With r²SCAN + spin-orbit coupling, we obtain for loellingite iron diarsenide (remark: The undoped crystal's own electrons and holes change the coefficient by 10 μV/K or more up to 10¹⁹ per cm³ at 600 K and up to 10²⁰ at 900 K, and the second set's often at heavier doping and lower temperature too. Those values, of which some even have their sign reversed, hang on the gap, and on giving electrons and holes the same relaxation time. r2SCAN usually makes a gap too narrow. HSE06 gives these bands a gap of 1.29 eV) an intrinsic thermopower at 300 K of -165 uV/K, an intrinsic thermopower at 600 K of -113 uV/K and an intrinsic thermopower at 900 K of -105 uV/K.
With r²SCAN, we obtain for HfTaC2 (#123) a reflectance at 450 nm of 31 %, a reflectance at 550 nm of 26 %, a reflectance at 633 nm of 30 % and a reflectance at 650 nm of 34 %.
Calculations on Mn3NbO8 (#9) with r²SCAN+U yield a principal component of the electric field gradient at the niobium site of -11.2 ×10²¹ V/m², a Nb quadrupolar asymmetry parameter ηQ of 0.10, a magnitude of the Nb quadrupole coupling constant of 86.4 MHz and a Nb NQR frequency ν_NQR (highest line) of 14.4 MHz.
With r²SCAN, we obtain for SrTi4(PO4)6 (#148) a u_rms,∥c(O, 298 K) of 0.104 angstrom and a root-mean-square displacement of oxygen perpendicular to the c axis at 298 K of 0.103 angstrom.
With HSE06, we obtain for the (001) surface of HfTi2Ni4Sb4 (I-42m) (ending in half a plane of Ni over HfSb2, from the bulk band edges) a surface IP of 4.78 eV.
Calculations on Gd3CuO6 (#2) (temperature: 300) with HSE06 (remark: without scattering by spins) yield a κph at 300 K along the most thermally conductive direction, from the BTE at the HSE06 level of 4.08 W/(m·K), an orientation-averaged phonon thermal conductivity at 300 K excluding phonon-isotope scattering (BTE with the HSE06 hybrid functional) of 3.70 W/(m·K), a 300 K lattice thermal conductivity (LTC) along a from the Peierls–Boltzmann equation using HSE06 of 4.03 W/(m·K), a κ_lat along the b axis at 300 K from the phonon Boltzmann equation in HSE06 of 3.87 W/(m·K) and a lattice thermal conductivity along the c axis at 300 K (BTE, HSE06) of 3.10 W/(m·K).
With r²SCAN with HSE06 band edges, we obtain for H in an interstitial position (H(i)) in Ba2GaNbO6 (#225) a spectral width of the emission at T = 300 K (h⁺ capture, initial q = 0) of 0.65 eV.
Calculations on Hf2Ga3 (#63) (under uniaxial strain of +1.5% in the [010] direction) with PBEsol yield a largest Hf–ligand distance in the first coordination shell of 3.119 angstrom and a strain averaged over the two transverse directions of -0.457 %.
Calculations on LaNiPdGe2 (#129) with r²SCAN yield a ρλ product along the least favorable axis of 24.0 ×10⁻¹⁶ Ω m².
With r²SCAN shifted to the HSE06 gap, we obtain for RbGaSnF6 (#143) an E_onset (direct absorption, α = 1/μm) of 6.02 eV, a theoretical absorption onset relative to the band gap of 0.18 eV, an E_onset (direct absorption, α = 10/μm) of 6.04 eV, a 589 nm absorption coefficient due to k-conserving transitions of 0.00 per μm and a theoretical maximum power conversion efficiency of a 0.5 μm thick solar cell from direct absorption of 0.0 %.
Calculations on BaZrSi2O7 (#5) with r²SCAN shifted to the HSE06 gap yield a n∞ of 1.77, a high-frequency dielectric constant of 3.14, a refractive index at 589 nm of 1.79, a Δn(λ → ∞) of 0.040, a Δn at 589 nm of 0.041 and a constringence of 51.
Calculations on UON (Pnma) with r²SCAN yield an energy above the ground-state hull of 0.0 meV/atom, a cohesive energy of 6.99 eV per atom, a density of 11.6 g/cm^3 and a spin-orbit-corrected formation energy per atom of -2.669 eV per atom.
With r²SCAN, we obtain for Mg2Nb2O7 (#2) a ν of the strongest IR band of 658 1/cm, a band strength A of the most intense IR absorption of 1778 km/mol, a summed IR intensity ΣI_IR of 11693 km/mol and a highest infrared-active longitudinal optical mode frequency of 942 1/cm.
Calculations on valence-band holes in BaTiGeO5 (#15) with HSE06 + spin-orbit coupling yield a (PF/τ)_max (300 K) of 22 ×10¹⁰ W/(m K² s), a (PF/τ)_max (600 K) of 26 ×10¹⁰ W/(m K² s) and a (PF/τ)_max (900 K) of 26 ×10¹⁰ W/(m K² s).
Calculations on TiRh4Pt4 (#8) with r²SCAN yield a DOS at the Fermi level of 1.02 per eV per atom.
Calculations on CaY3Pd12 (#123) with r²SCAN yield a NN Y–Pd separation of 2.87 angstrom, a shortest Pd–Pd distance of 2.89 angstrom and a NN Ca–Pd separation of 2.90 angstrom.
Calculations on LaIBrF (#160) with r²SCAN+rVV10 yield an energy above the ground-state hull of 3 meV/atom, a cohesive energy of 4.91 eV per atom, a density of 5.23 g/cm^3 and a spin-orbit-corrected formation energy per atom of -2.886 eV per atom.
With r²SCAN+rVV10 shifted to the HSE06 gap, we obtain for Ba2FeSe3 (Pnma) a refractive index at 589 nm for light polarized along a of 2.42, a RI at 589 nm (along b) of 2.46 and a c-axis refractive index at 589 nm of 2.54.
With r²SCAN, we obtain for PtAg15 (#187) a Pt 5d projected DOS at the Fermi level (states/eV per Pt atom) of 0.32 and an Ag 4d projected DOS at the Fermi level (states/eV per Ag atom) of 0.042.
With rVV10, we obtain for a sheet of Li2PdI6 (P-31m) (1 layer) an energy of cleavage of 0.26 J/m².
Calculations on Fe5Cu (#65) with r²SCAN yield a mean atomic volume of 11.8 Å³/atom.
Calculations on InAl2N3 (#9) with r²SCAN yield a highest phonon frequency ω_max of 834 1/cm, a highest zone-center longitudinal optical phonon frequency of 834 1/cm, a centroid of the phonon DOS of 462 1/cm, a Debye temperature from the mean lattice vibrational frequency of 886 K, a maximum phonon gap width Δω_max of 26 1/cm and a ZPVE of 85.9 meV/atom.
Calculations on La3LuSe6 (#58) (geometry optimized at the r²SCAN+rVV10 level) with B3LYP yield a theoretical bandgap of 1.54 eV. In experiments on it, the band gap is 1.26 eV (powder, diffuse reflectance).
With r²SCAN, we obtain for Sr3IrGe3 (Cmcm) a real part of the dielectric function at 633 nm of 5.2 and a dielectric loss factor ε″ at 633 nm wavelength of 15.
Calculations on L12 ThRh3(100)/hexagonal Ru(10-10) with r²SCAN+rVV10 yield a work of separation of 5.32 J/m², a shortest distance across the interface of 2.59 angstrom and a Φ(ThRh3) − Φ(Ru) of -0.0616 eV.
Calculations on Nb2Co7 (#12) with HSE03 yield an electronic DOS in a window of about ±0.2 eV centered on the Fermi energy of 0.455 states/eV per atom, a degree of spin polarisation around EF of -2.24 % and a largest atomic spin magnetic moment of 1.947 μ_B.
Calculations on BaSO4 (barium sulfate) (#62) with r²SCAN yield an O a-axis RMS displacement at 298 K of 0.130 angstrom, a r.m.s. amplitude of vibration of oxygen parallel to the b axis at 298 K of 0.138 angstrom and a u_rms,∥c(O, 298 K) of 0.131 angstrom.
With r²SCAN+rVV10 and r²SCAN, we obtain for KSbP2Se6 (#4) a dimensionless Fröhlich hole–phonon coupling constant of 2.68, a polaron binding energy Ep (holes) of 50 meV and an effective longitudinal optical phonon frequency of 18 meV.
Calculations on Si incorporated on the As sublattice (Si(As)) in LiAsF6 (lithium hexafluoroarsenate) (#148) with DD-RSH-CAM (remark: further charges may be stable) yield a (0/-) defect level above the top of the valence band of 5.46 eV and a (0/-) defect level below the bottom of the conduction band of 8.09 eV.
Calculations on N incorporated on the Si sublattice (N(Si)) in SrMgSi (#62) with r²SCAN with HSE06 band edges yield a (+/0) defect level above the top of the valence band of 0.24 eV and a (+/0) defect level below the bottom of the conduction band of 0.11 eV.
Calculations on monolayer ZrS2 on Ta(100) with r²SCAN+rVV10 with HSE06 band edges (remark: the sheet didn't stay whole; this method failed a lab check: a barrier's change between two contacts, against spectra) yield a barrier height ΦBn of 0.643 eV and a barrier height ΦBp of 1.34 eV.
With r²SCAN, we obtain for Sc8RuIr2 (#12) a principal component of the electric field gradient at the ruthenium site of 6.68 ×10²¹ V/m², a Ru quadrupolar asymmetry parameter ηQ of 0.84, a magnitude of the Ru quadrupole coupling constant of 74.3 MHz and a Ru NQR frequency ν_NQR (highest line) of 20.2 MHz.